Calculated properties

## rhombohedral MgZnO2 (R-3m, no. 166)
r2SCAN shifted to the HSE06 gap results
long-wavelength limit of the optical refractive index n_∞: 1.92
optical permittivity ε_opt: 3.67
refractive index at 589 nm: 1.97
birefringence Δn at long wavelengths: 0.256
birefringence (λ = 589 nm): 0.280
Abbe's number: 23

## rhombohedral V3MoO6 (R3, no. 146)
derived from displacements and Berry phases for the dielectric response (r2SCAN+U) results
average polar-mode frequency ⟨ω⟩: 366 cm⁻¹

## orthorhombic HfGe (Pnma, no. 62)
HSE06 hybrid DFT results
calculated energy gap: 0.00 eV
expt.: band gap = 0 eV (metallic, no gap)

## trigonal KNaOsBr6 (P-31c, no. 163)
r2SCAN+rVV10 results
electron DOS mass m_de: 11 m₀
effective density of states in the conduction band at 300 K: 8.8e+20 cm^-3
splitting between the lowest CB and the next like-spin CB: 0.00 eV
m_h: 11 m₀
m_dh*: 5.5 m₀
valence-band effective DOS at 300 K: 3.2e+20 cm^-3

## monoclinic Rb2FeI4 (P2_1, no. 4)
r2SCAN+U+rVV10 and HSE06 results
frequency ω of the strongest infrared-active mode: 208 cm⁻¹
IR intensity of the most intense mode: 83.0 km/mol
sum of IR intensities: 403 km/mol
highest LO frequency of the IR-active modes: 220 cm⁻¹

## CdV2(P2O7)2 (P-1), at 300 K
r2SCAN+U results
phononic part of the thermal conductivity for heat flow along the crystallographic a axis: 2.3 W m⁻¹ K⁻¹
b-axis lattice thermal conductivity: 2.2 W m⁻¹ K⁻¹
κ_L along c: 1.8 W m⁻¹ K⁻¹

## tetragonal CeNi2Si2 (I4/mmm, no. 139)
r2SCAN meta-GGA results
local magnetic moment on Ce: 0.51 μ_B

## monoclinic Mg3CuGa3 (C2/m, no. 12)
r2SCAN meta-GGA results
remark: metallic, and in good metals electrons carry most of the heat
K/G: 2.23
longitudinal wave speed c_L: 4.76 km s⁻¹
shear sound velocity: 2.52 km s⁻¹
average sound velocity: 2.82 km s⁻¹
θ_D: 319 K
theoretical minimum κ_L: 0.79 W m⁻¹ K⁻¹

## In24Al8AsP31 (R3m)
r2SCANh results
formation energy per atom: -0.48 eV/atom

## hexagonal Y3Mg3PtCuGa (P-6, no. 174)
r2SCAN meta-GGA results
ε_1 at 633 nm: -4.3
imaginary part of the relative permittivity at 633 nm: 20

## tetragonal Y4PtAg3 (P4/mmm, no. 123)
r2SCAN meta-GGA results
average volume of yttrium atoms by Bader partitioning: 16.4 Å³
average volume of platinum atoms by Bader partitioning: 30.1 Å³
average volume of silver atoms by Bader partitioning: 29.7 Å³

## tetragonal MgLa2Y (P4mm, no. 99)
GAM results
lowest zone-centre optic mode frequency (negative when imaginary): 69.13 cm⁻¹

## cubic CuNiCo4 (F-43m, no. 216), on the lattice of TiNiCo4
DFT (PBEsol) results
lowest zone-centre optic mode frequency (negative when imaginary): 59.31 cm⁻¹

## tetragonal Hg2Cd2ZnSe5 (I-4m2, no. 119), (001) surface plane
r2SCAN+rVV10 results
remark: may be polar
γ_surf: 1.33 J m-2

## monoclinic Rb2Tl2ZnF6 (C2/m, no. 12)
r2SCAN meta-GGA results
electron band mass: 0.88 m₀

## rhombohedral ScGaCr2O6 (R3, no. 146)
r2SCAN+U results
remark: without LO-TO splitting
maximum zone-center phonon frequency (no LO-TO splitting): 672 cm⁻¹

## hexagonal Ca2AgZn2P3 (P6_3/mmc, no. 194), Ge replacing P (4-fold site), 1 in 18
HSE06 hybrid DFT results
substitution energy E_sub: 1.43 eV

## monoclinic PaTcO5 (C2/c, no. 15)
r2SCAN meta-GGA results
average spin moment per Tc atom including induced moments: 2 μ_B

## ilmenite-type ZnSnO3, Zn interstitial
r2SCAN with HSE06 band edges results
remark: further charges may be stable
(+2/+1) level relative to the valence band maximum: 3.29 eV
(+2/+1) level's depth below the conduction band minimum: 0.07 eV
(+1/0) level relative to the valence band maximum: 3.34 eV
(+1/0) level's depth below the conduction band minimum: 0.02 eV

## hexagonal LiErGe (P-62m, no. 189)
r2SCAN meta-GGA results
interband ε_2 at 3 eV: 15
interband ε_2 at 5 eV: 6.8

## orthorhombic CaCuO2 (Cmcm, no. 63)
r2SCAN meta-GGA results
mean on-site force constant Φ_ii of Ca: 123 N/m
mean on-site force constant Φ_ii of Cu: 268 N/m
mean on-site force constant Φ_ii of O: 164 N/m

## cubic GeAs2 (Pa-3, no. 205)
DFT-LDA results
lowest zone-centre optic mode frequency (negative when imaginary): 54.69 cm⁻¹

## orthorhombic Y2MnIr2 (Immm, no. 71)
r2SCAN meta-GGA results
intraband plasma frequency: 2.87 eV
rms electron group velocity at E_F: 3.14 ×10⁵ m/s
ρ·λ: 20.8 ×10⁻¹⁶ Ω m²
lowest plasma frequency ω_p: 2.59 eV
Drude plasma energy (maximum over directions): 3.05 eV
figure of merit ρλ along the optimal transport axis: 18.6 ×10⁻¹⁶ Ω m²

## tetragonal La2Rh4AlGe3 (P-4m2, no. 115)
r2SCAN meta-GGA results
elastic modulus c11: 174 GPa
elastic modulus c12: 119 GPa
elastic modulus c13: 118 GPa
elastic modulus c33: 175 GPa
elastic modulus c44: 51.0 GPa
elastic modulus c66: 33.7 GPa

## sodalite-type Sr4Al6O12Te
r2SCAN meta-GGA results
bulk elastic modulus: 88 GPa

## orthorhombic Sm2(CN2)NCl (Cmmm, no. 65)
r2SCAN meta-GGA results
VB1–VB2 splitting: 0.42 eV

## monoclinic Cd2TaN3 (C2/m, no. 12)
AM05 results
calculated energy gap: 1.06 eV

## NbMo5 (Cmmm)
HSE06 hybrid DFT results
remark: without LO-TO splitting
maximum zone-center phonon frequency (no LO-TO splitting): 278 cm⁻¹

## triclinic CaV2(P2O7)2 (P-1, no. 2)
HSE06 hybrid DFT results
size of the largest magnetic moment inside any vanadium atomic sphere: 1.54 μ_B

## rhombohedral Sc2CS (R-3m, no. 166)
r2SCAN meta-GGA results
Fermi-level DOS projected onto Sc 3d orbitals (per eV per Sc atom): 0.032
Fermi-level DOS projected onto C 2p orbitals (per eV per C atom): 0.024
Fermi-level DOS projected onto S 3p orbitals (per eV per S atom): 0.019

## tetragonal HfNi9Ge2 (P4/mmm, no. 123)
r2SCAN meta-GGA results
shear modulus: 91.5 GPa
E: 239 GPa
Poisson's ratio (μ): 0.31
density ρ: 10.2 g/cc
bulk modulus under hydrostatic loading: 208 GPa
universal anisotropy index A^U: 0.55

## Ti4Ta5O (Immm), (001) surface
r2SCAN meta-GGA results
γ_surf: 2.18 J m-2